Computed values

Crystal  Space group  System  experiment  Functional  Result
wurtzite aluminum nitride (AlN)  #186  5 GPa  AlN (P63mc) at ambient pressure: linear thermal expansion coefficient = 4.6 10⁻⁶/K (98% AlN ceramic), linear thermal expansion coefficient = 4.2 10⁻⁶/K (along c, 293 to 1073 K), heat capacity = 30.2 J/(mol K) (ceramic, 300 K); AlN (wurtzite, P63mc) at ambient pressure: linear thermal expansion coefficient = 5.3 10⁻⁶/K (in the basal plane, 293 to 1073 K, X-ray diffraction)  PET-OMAD-S (machine-learned potential)  lowest optical-branch frequency at the BZ center (negative for an imaginary mode) 225.1 cm^-1; average linear CTE at 300 K 2.828 ppm/°C; CTE perpendicular to c at 300 K 4.001 ppm/°C; αc at 300 K 0.483 ppm/°C; Gruneisen gamma at 300 K 0.753; constant-pressure heat capacity at 300 K 30.08 J/(mol K)
ZrP  Fm-3m  at: L  -  r2SCAN, harmonic  ω_upper/ω_lower of the lowest phonon gap (r2SCAN, 1 if none) 2.16; r2SCAN ZPE 41.9 meV/atom; harmonic vibrational entropy at 298 K from r2SCAN 55.0 J/(mol K); lowest phonon wavenumber at q = L (r2SCAN meta-GGA, < 0 if imaginary) 68 cm^-1
BAlSb2  R3m  -  -  PET-OMAD-S (machine-learned potential)  S_298.15 112.36 J/(mol K)
zircon-type LuPO4  I41/amd  at 12 GPa  LuPO4 (I41/amd) at ambient pressure: heat capacity = 99.72 J/(mol K) (298.15 K, fit to adiabatic and drop calorimetry), standard entropy = 99.72 J/(mol K) (298.15 K, adiabatic calorimetry); LuPO4 (zircon, I41/amd) at ambient pressure: linear thermal expansion coefficient = 6.44 10⁻⁶/K (298 to 1273 K, average over axes, high-temperature XRD)  GGA-PBEsol  lowest optical-branch frequency at the BZ center (negative for an imaginary mode) 44.04 cm^-1; average linear CTE at 300 K 2.046 ppm/°C; Gruneisen gamma at 300 K 0.526; constant-pressure heat capacity at 300 K 98.22 J/(mol K); S_298.15 94.92 J/(mol K)
La2 Ru3 Si4 V1  #21  -  -  a learned potential, quasi-harmonic to first order, at constant pressure, on a structure that the potential relaxed and DFT didn't  heat capacity at constant pressure at 300 K by a learned potential 225 J/(mol K)
IrZn2  Cmcm  element: Zn  -  PBEsol, harmonic, at constant volume  harmonic lattice specific heat at 298 K computed with the PBEsol functional 71.1 J/(mol K)
NaPd7H2  Fm-3m  -  -  PET-OMAD, quasi-harmonic to first order, at constant pressure, on a structure that the potential relaxed and DFT didn't  heat capacity at constant pressure at 300 K by a learned potential 232 J/(mol K)
cubic antiperovskite Ca3PbO  -  temperature: 300  -  self-consistent phonons (a learned potential corrected by r2SCAN, on DFT's structure as the potential relaxed it when warm)  vibrational free energy F_vib at T = 300 K (SCPH, r²SCAN-corrected ML potential) -17.6 meV/atom; SCPH vibrational entropy S_vib at 300 K (r2SCAN-corrected potential) 162.5 J/(mol K); lowest temperature of dynamical stability from SCPH with an r2SCAN-corrected MLIP 0.0 K
Cu1 Sc1 Te2  #160  temperature: 300  -  self-consistent phonons (a learned potential corrected by r2SCAN, on DFT's structure as the potential relaxed it when warm)  vibrational free energy F_vib at T = 300 K (SCPH, r²SCAN-corrected ML potential) -42.1 meV/atom; SCPH vibrational entropy S_vib at 300 K (r2SCAN-corrected potential) 157.6 J/(mol K); lowest temperature of dynamical stability from SCPH with an r2SCAN-corrected MLIP 0.0 K; lattice anharmonicity σ at 300 K (SCPH with an r²SCAN-corrected force field, zero-point effects omitted) 0.27
Al1 C1 Ti3  #221  -  -  GGA-PBEsol  lowest optical-branch frequency at the BZ center (negative for an imaginary mode) 226.4 cm^-1; average linear CTE at 300 K 6.141 ppm/°C; Gruneisen gamma at 300 K 1.243; constant-pressure heat capacity at 300 K 103.90 J/(mol K); S_298.15 107.90 J/(mol K)
Au3 Mo2 Tc3 Zn4  #123  -  -  a learned potential, harmonic, on a structure that the potential relaxed and DFT didn't  ω_upper/ω_lower of the lowest phonon gap (MLIP, 1 if none) 1; zero-point vibrational energy (ZPVE) from a machine-learning interatomic potential 27.2 meV/atom; vibrational entropy at 298 K by a learned potential 449 J/(mol K)
Au1 Ga2  #225  -  -  GGA-PBEsol  average linear CTE at 300 K 15.14 ppm/°C; Gruneisen gamma at 300 K 1.885; constant-pressure heat capacity at 300 K 75.00 J/(mol K); S_298.15 125.46 J/(mol K)
C2 Hf1 Zr1  #123  -  -  PET-OMAD-S (machine-learned potential)  lowest optical-branch frequency at the BZ center (negative for an imaginary mode) 163.4 cm^-1; average linear CTE at 300 K 5.503 ppm/°C; CTE perpendicular to c at 300 K 5.470 ppm/°C; αc at 300 K 5.568 ppm/°C; Gruneisen gamma at 300 K 1.453; constant-pressure heat capacity at 300 K 77.16 J/(mol K)
Ba7Ca  Im-3m  -  -  PBEsol, quasi-harmonic to first order, at constant pressure, with the electrons' part, if any  Cp at 300 K (PBEsol) 208.0 J/(mol K)
α-zirconium (Zr)  #194  -  linear thermal expansion coefficient = 5.7 10⁻⁶/K (273 to 373 K), Grüneisen parameter = 0.83, heat capacity = 25.4 J/(mol K) (α (hexagonal)), standard entropy = 39 J/(mol K) (hexagonal)  GGA-PBEsol  lowest optical-branch frequency at the BZ center (negative for an imaginary mode) 69.35 cm^-1; average linear CTE at 300 K 5.371 ppm/°C; Gruneisen gamma at 300 K 0.864; constant-pressure heat capacity at 300 K 25.00 J/(mol K); S_298.15 40.95 J/(mol K)
C2 Ce1 Ru1  #63  -  -  PBEsol, quasi-harmonic to first order, at constant pressure  Cp at 300 K (PBEsol) 79.6 J/(mol K)
rubidium fluorosilicate (Rb2SiF6)  #225  -  -  PBEsol, harmonic  maximum phonon frequency (PBEsol) 771 cm^-1; largest imaginary phonon frequency from PBEsol (shown as negative, 0 if none) 0 cm^-1; lowest Γ-point optical phonon frequency (PBEsol, negative if imaginary) 67 cm^-1; harmonic lattice specific heat at 298 K computed with the PBEsol functional 181.8 J/(mol K); octahedral tilt frequency ω_tilt (PBEsol, negative if imaginary) 67 cm^-1
cubic Laves phase LaPt2  -  -  Sommerfeld coefficient = 1.17 mJ/(mol K²) (low-temperature heat capacity)  PBEsol with the coupling to phonons, with spin-orbit coupling  electronic specific heat coefficient γ including spin-orbit coupling 3.07 mJ/(mol K²)
LiCd4P3  R3m  temperature: 300  -  PET-OMAD, anharmonic (SCPH), at 300 K (on a structure that the potential relaxed and DFT didn't)  V(300 K) from SCPH with an ML potential 21.41 A^3/atom; MLP-based SCPH phonon entropy Sph at 300 K 304.8 J/(mol K)
YThSbTe  P4/mmm  -  -  r2SCAN, harmonic  ω_upper/ω_lower of the lowest phonon gap (r2SCAN, 1 if none) 1; r2SCAN ZPE 19.5 meV/atom; harmonic vibrational entropy at 298 K from r2SCAN 179.6 J/(mol K)
γ-copper iodide (CuI)  #216  -  linear thermal expansion coefficient = 19.2 10⁻⁶/K, heat capacity = 54.06 J/(mol K) (powder, 298.15 K, low-temperature data of King et al.), standard entropy = 96.7 J/(mol K) (298 K)  PET-OMAD-S (machine-learned potential)  average linear CTE at 300 K 12.97 ppm/°C; Gruneisen gamma at 300 K 1.237; constant-pressure heat capacity at 300 K 49.28 J/(mol K); S_298.15 89.80 J/(mol K)
Ge1 Ni1 Zn1  #216  -  -  a learned potential, quasi-harmonic to first order, at constant pressure, on a structure that the potential relaxed and DFT didn't  heat capacity at constant pressure at 300 K by a learned potential 72.3 J/(mol K)
NaMn2CrO6  P63/mcm  -  -  harmonic phonons (r2SCAN+rVV10, with PBE+U's Born charges)  ω_upper/ω_lower of the lowest phonon gap (r2SCAN, 1 if none) 1.14; r2SCAN ZPE 75.5 meV/atom; harmonic vibrational entropy at 298 K from r2SCAN 164 J/(mol K); isochoric heat capacity at 298 K from r2SCAN harmonic lattice dynamics 178 J/(mol K)
Nb1 Zr1  #129  -  -  PET-OMAD, quasi-harmonic to first order, at constant pressure (on a structure that the potential relaxed and DFT didn't)  heat capacity at constant pressure at 300 K by a learned potential 49.0 J/(mol K)
antifluorite disodium oxide (Na2O)  -  -  heat capacity = 69.1 J/(mol K) (298 K), standard entropy = 75.1 J/(mol K) (298 K)  GGA-PBE  lowest optical-branch frequency at the BZ center (negative for an imaginary mode) 231.2 cm^-1; average linear CTE at 300 K 28.44 ppm/°C; Gruneisen gamma at 300 K 1.528; constant-pressure heat capacity at 300 K 69.90 J/(mol K); S_298.15 77.46 J/(mol K)
I4 Pd1 Pt1  #148  -  -  r2SCAN+rVV10, harmonic  ω_upper/ω_lower of the lowest phonon gap (r2SCAN, 1 if none) 1.07; r2SCAN ZPE 19.5 meV/atom; harmonic vibrational entropy at 298 K from r2SCAN 278.4 J/(mol K)
Ge1 Ru2 Ta1  #12  -  -  a learned potential, harmonic, at constant volume, on a structure that the potential relaxed and DFT didn't  harmonic heat capacity at 298 K by a learned potential 94.0 J/(mol K)
calcium titanium oxide (CaTiO3)  #148  -  CaTiO3 (Pnma): linear thermal expansion coefficient = 14 10⁻⁶/K, heat capacity = 97.65 J/(mol K) (298.15 K, evaluated compilation), standard entropy = 93.7 J/(mol K) (298 K); CaTiO3 (orthorhombic perovskite, Pnma): Grüneisen parameter = 1.7 (293 K)  GGA-PBEsol  lowest optical-branch frequency at the BZ center (negative for an imaginary mode) 187.3 cm^-1; average linear CTE at 300 K 7.049 ppm/°C; Gruneisen gamma at 300 K 1.144; constant-pressure heat capacity at 300 K 96.70 J/(mol K); S_298.15 89.55 J/(mol K)
Ba3 Fe4 Mo1 O12  #5  -  -  PET-OMat, harmonic, at constant volume, on a structure that the potential relaxed and DFT didn't  harmonic heat capacity at 298 K by a learned potential 402 J/(mol K)
lithium fluoroborate (LiBF4)  #33  -  -  a learned potential, harmonic, at constant volume, on a structure that the potential relaxed and DFT didn't  harmonic heat capacity at 298 K by a learned potential 102.0 J/(mol K)
Ga3 N4 Sc1  #8  -  -  GGA-PBEsol  average linear CTE at 300 K 3.654 ppm/°C; Gruneisen gamma at 300 K 0.753; constant-pressure heat capacity at 300 K 145.84 J/(mol K); S_298.15 137.28 J/(mol K)
cotunnite-type calcium chloride (CaCl2)  -  -  CaCl2 (Pnnm): standard entropy = 108.4 J/(mol K) (298 K), heat capacity = 72.9 J/(mol K) (298.15 K, evaluated compilation)  r2SCAN, harmonic  ω_upper/ω_lower of the lowest phonon gap (r2SCAN, 1 if none) 1; r2SCAN ZPE 29.1 meV/atom; harmonic vibrational entropy at 298 K from r2SCAN 104.1 J/(mol K); isochoric heat capacity at 298 K from r2SCAN harmonic lattice dynamics 71.1 J/(mol K)